Computed values

Compound & Symmetry & System & Method & Remark & Result & experimental value \\
\hline
CaMg$_{6}$Cu$_{6}$ & P6/mmm & neutral magnesium vacancy defect (VMg) (15-fold site), 39-atom cell, from the pure elements & LDA & doubtful: it includes the strain energy of another functional's geometry & formation energy 1.69 eV & - \\
Y$_{4}$SbTe$_{3}$ & Pm-3m & - & r2SCAN+rVV10 & - & occupied Te 5s band center relative to the Fermi level -12.99 eV; number of electrons in occupied 5p states per Te atom 4.5; occupied Te 5p band center relative to the Fermi level -4.69 eV & - \\
NdGa$_{2}$(10-12) on top of SrSe(100) & - & - & r2SCAN+rVV10 & - & shortest interatomic distance across the interface 2.67 Å; dipole-induced potential shift at the interface 1.15 eV & - \\
Mg14CuAl & P-6m2 & neutral Al-on-Mg antisite (next to 12 Mg), 48-atom cell & PBEsol & - & D(E) averaged from about 0.4 eV below to about 0.4 eV above E$_{F}$ 0.364 states/eV per atom & - \\
Ba$_{4}$ZnPu$_{3}$O$_{12}$ & P-1 & - & r2SCAN+U & - & shortest Pu–O bond length 2.06 Å; shortest Zn–O bond length 2.10 Å; shortest Ba–O bond length 2.79 Å & - \\
BaZn$_{11}$Al & C2/m & - & r2SCAN & - & theoretical band-gap energy 0.00 eV & - \\
TaIrSe$_{4}$ & Pmn2$_{1}$ & - & HSE06 & - & theoretical minimum direct band gap 0.74 eV; theoretical band gap with SOC 0.60 eV; theoretical minimum direct band gap with spin-orbit coupling 0.60 eV & - \\
Zn$_{3}$BeSe$_{4}$ & I-42m & zinc vacancy defect (VZn), site 2a at 0 0 0 & r2SCAN with HSE06 band edges & - & E(-1/-2) - E$_{VBM}$ 1.11 eV; E$_{CBM}$ - E(-1/-2) 1.87 eV & - \\
C4H4BrCuO4PS & P21/c & - & r2SCAN+rVV10 shifted to the HSE06 gap & - & zero-frequency electronic refractive index 1.80; high-frequency dielectric constant ε$_{∞}$ 3.25; 589 nm refractive index 1.84; birefringence Δn at long wavelengths 0.280; birefringence Δn at 589 nm 0.299; Abbe value 26 & - \\
Sc$_{2}$GaSi$_{2}$ & P4/mbm & - & PET-OMat-S (machine-learned potential) & - & lowest optical phonon frequency at Γ (imaginary shown as negative) 73.63 1/cm & - \\
ordered CoGe$_{0.5}$Si$_{0.5}$ & P2$_{1}$ & - & r2SCAN & - & weight gain in the first step of sulfur uptake 19.6 % & - \\
LiMgIr$_{4}$Sn$_{4}$ & Pmm2 & +1.5% biaxial strain in the (001) plane, other dimensions held & r2SCAN & - & D(E) averaged from about 0.2 eV below to about 0.2 eV above E$_{F}$ 0.412 states/eV per atom; mean in-plane normal stress in the tension-positive convention 4.264 GPa & - \\
Sr$_{2}$AuAl$_{7}$ & P-4m2 & - & r2SCAN & - & Fermi-level DOS projected onto Sr 4d orbitals (per eV per Sr atom) 0.25; Fermi-level DOS projected onto Au 5d orbitals (per eV per Au atom) 0.081; Fermi-level DOS projected onto Al 3p orbitals (per eV per Al atom) 0.19 & - \\
BaSiN2 & Cmce & - & LAK & - & theoretical E$_{g}$ (direct) 3.724 eV & optical gap 4.1 eV (roughly, at an unstated temperature) \\
K$_{2}$ZnSiTe$_{4}$ & I-42m & - & HSE06 & - & theoretical minimum direct band gap 1.78 eV; theoretical band gap with SOC 1.43 eV & - \\
BaPdTe2 & I-4m2 & - & SevenNet-l3i5 (machine-learned potential) & - & K$_{0}$ 50 GPa & - \\
amorphous SiC:H (33 at.% Si, 61 at.% C and 6 at.% H, mass density 2.788 g cm⁻³) & - & - & r2SCAN+rVV10 & a learned potential made the glass & harmonic c$_{V}$ at 500 K 1.09 J/g·K; harmonic c$_{V}$ at 600 K 1.18 J/g·K & - \\
SrCo$_{2}$O$_{3}$ & Cmmm & - & HSE06 & - & maximum site-projected spin moment 0.934 μB & - \\
Sc5NO5 & C2/m & neutral O vacancy (site 3 of 3), 33-atom cell & PBEsol & - & D(E) averaged from about 0.4 eV below to about 0.4 eV above E$_{F}$ 0.258 states/eV per atom & - \\
La$_{3}$Ir$_{2}$Zn & Pnma & - & r2SCAN & - & electric field gradient (EFG) V$_{zz}$ at zinc nuclei 7.97 ×10²¹ V/m²; zinc electric field gradient (EFG) asymmetry parameter 0.29; Zn quadrupolar coupling constant C$_{Q}$ (absolute value) 23.5 MHz; frequency of the uppermost Zn NQR line 6.93 MHz & - \\
BaFeCo$_{8}$Si$_{4}$ & I4/mcm & - & r2SCAN & - & volume 12.9 A^3/atom & - \\
C$_{10}$H$_{18}$O$_{4}$ & P-1 & - & r2SCAN+rVV10 & - & valence-band separation E$_{v1}$ − E$_{v2}$ 0.12 eV & - \\
1L-WSTe/1L-MoSe$_{2}$ & - & - & r2SCAN+rVV10 & - & binding energy per unit area 18.1 meV/Å^2; interlayer separation 3.72 Å; interface dipole (ID) -0.125 eV & - \\
WIrP & Pnma & - & r2SCAN & metallic, and in good metals electrons carry most of the heat & B/G 2.11; compressional wave velocity 5.28 km s⁻¹; transverse sound velocity 2.84 km s⁻¹; Debye velocity 3.17 km s⁻¹; T$_{Debye}$ 393 K; minimal lattice thermal conductivity (k$_{min}$) 1.1 W/(m·K) & - \\